DFT results

Q: What does r2SCAN give for solid NiAl?
A: The reaction volume change ΔV/V_0 (elements → compound) is -11.20 %, the formation enthalpy ΔH_f is -130.54 kJ/mol and the energy relative to competing phases is -11.00 kJ/mol.

Task: estimate the r2SCAN result for HfCr₂Li₃S₆ (C2/m).
Answer: distance to the convex hull 33 meV/atom, cohesive energy 4.40 eV/atom, total DOS at the Fermi energy 0.42 per eV per atom, bare Sommerfeld coefficient 11.9 mJ/(mol K²), crystal density 4.08 g/cc and spin-orbit-corrected formation energy per atom -1.418 eV/atom

Q: What does r2SCAN+rVV10 give for La2Sc2BiSb (I4mm)?
A: The distance to the convex hull is 7 meV/atom, the cohesive energy is 4.65 eV/atom, the total DOS at the Fermi energy is 0.65 per eV per atom, the bare Sommerfeld coefficient is 9.12 mJ/(mol K²), the crystal density is 6.60 g/cc and the spin-orbit-corrected formation energy per atom is -0.939 eV/atom.

Task: estimate the r2SCAN with the coupling to phonons result for hcp elemental magnesium (P6₃/mmc) (spin-orbit: if heavy).
Answer: Sommerfeld coefficient γ (r2SCAN, SOC-corrected where applicable) 1.09 mJ/(mol K²)
In experiments on it, the Sommerfeld coefficient is 1.3 mJ/(mol K²) (from the heat capacity).

Q: What does r2SCAN give for MnNiRbS₃ (P2₁/m)?
A: The distance to the convex hull is 77 meV/atom, the cohesive energy is 3.82 eV/atom, the total DOS at the Fermi energy is 0.21 per eV per atom, the bare Sommerfeld coefficient is 3.00 mJ/(mol K²) and the crystal density is 3.59 g/cc.

Q: What does r2SCAN give for Au₃Pd₃Zr₂ (R32)?
A: The distance to the convex hull is 38 meV/atom, the cohesive energy is 4.92 eV/atom, the total DOS at the Fermi energy is 0.36 per eV per atom, the bare Sommerfeld coefficient is 6.80 mJ/(mol K²), the crystal density is 12.99 g/cc and the spin-orbit-corrected formation energy per atom is -0.684 eV/atom.

Task: estimate the r2SCAN+U result for Ni₅Ba₆O₁₅ (R32).
Answer: vibrational entropy S_vib at T = 50 K 55 J/(mol K), vibrational entropy S_vib at T = 100 K 174 J/(mol K), vibrational entropy S_vib at T = 200 K 400 J/(mol K), vibrational entropy S_vib at T = 298 K 588 J/(mol K), vibrational entropy S_vib at T = 600 K 985 J/(mol K) and vibrational entropy S_vib at T = 1000 K 1303 J/(mol K)

Q: What does r2SCAN, harmonic, at constant volume give for SrC2 (R-3m)?
A: The harmonic heat capacity C_V at 298 K (r2SCAN) is 60.9 J/(mol K).

Q: What does r2SCAN give for Al₂GaSc₂ (Amm2)?
A: The distance to the convex hull is 38 meV/atom, the cohesive energy is 4.17 eV/atom, the total DOS at the Fermi energy is 0.54 per eV per atom, the bare Sommerfeld coefficient is 6.40 mJ/(mol K²) and the crystal density is 3.86 g/cc.

Q: What does PBEsol+DMFT at 600 K with a fixed double counting give for MoVTa (Imma)?
A: The magnetic-ion share of the DMFT DOS at the gap edge where that share is smaller (0 if gapless or if a wide band sets the gap) is 0.00 % and the electronic heat capacity coefficient by DMFT is 3.66 mJ/(mol K²).

Task: estimate the PBEsol+DMFT result for CuInTlCl₂Br₂ (Cmcm).
Answer: γ_el 7.189 mJ/(mol K²)

Q: What does r2SCAN give for GdNiIn2 (Cmcm)?
A: The distance to the convex hull is 0.0 meV/atom, the cohesive energy is 3.87 eV/atom, the total DOS at the Fermi energy is 0.42 per eV per atom, the bare Sommerfeld coefficient is 4.00 mJ/(mol K²) and the crystal density is 8.86 g/cc.